First-principles data

wurtzite GaN (P63mc), -1% biaxial strain in the (0001) plane by GW (G0W0@PBEsol) => theoretical min. direct gap 3.212 eV; vs observed: unstrained GaN (hexagonal, P63mc): band gap 3.45 eV
La2Bi (I4/mmm, tetragonal) by vdW-DF => DOS within ~0.4 eV of EF 1.231 states/eV per atom
InBP2 (R-3m) by GGA-PBEsol => lowest Γ-point phonon frequency excluding acoustic modes (imaginary reported as negative) -25.74 cm⁻¹
Ta (Im-3m), at 4.5 GPa by optB88-vdW => cell volume per atom 18 Å^3/atom; vs observed: Ta (Im-3m) at ambient pressure: volume 18.01 Å³/atom (diffraction)
RbBi5Te8 (C2/m, monoclinic) by r2SCAN+rVV10 => enthalpy of formation -0.4 eV per atom
CuI (P3m1, trigonal), biaxial ε∥ = +1%, (0001) plane by GLLB-SC => electron effective mass m* 0.23 m_0; vs observed: unstrained CuI (F-43m): electron mass 0.3 m_e (from emission band temperature shift, exciton-electron collision emission)
TeO2 (P-421m, tetragonal) by r²SCAN => high-frequency dielectric constant 4.01, min. optical phonon freq. (Γ point) 98 cm⁻¹, highest Γ-point phonon frequency including LO–TO splitting 811 cm⁻¹; vs observed: TeO2 (alpha, tetragonal paratellurite, P41212): electronic permittivity 5.38 (single crystal, along c, 300 K, FT-IR reflectance)
ordered Cs0.5Li0.5BeCl3 (P1, triclinic), gap: G0W0 by the Bethe-Salpeter equation (on r2SCAN's bands) => BSE-calculated electron–hole binding energy of the lowest-lying spin-singlet exciton 0.995 eV, energy of the first bright exciton relative to the lowest singlet exciton 145 meV, E(first non-dark singlet) − E(S1) 104 meV, total oscillator strength of the lowest bright exciton 0.54 per nm³, oscillator strength f of the lowest-energy bright exciton, maximized over light polarization 1.6 per nm³, energy of the lowest singlet exciton relative to the lowest triplet 169.1 meV
B2NP (P-4m2, tetragonal) by GGA-PBEsol (remark: without LO-TO splitting) => highest Γ-point phonon frequency 910 cm⁻¹
VS2 (Ibam, orthorhombic) by r²SCAN => enthalpy of formation -0.9 eV per atom
hexagonal TaB2 by optB86b-vdW => cell volume per atom 9 Å^3/atom; vs observed: volume 8.98 Å³/atom (diffraction)
BaIr3ZnAl4 (Cmcm, orthorhombic) by GGA-PBEsol => magnetization M 0.0 μ_B/atom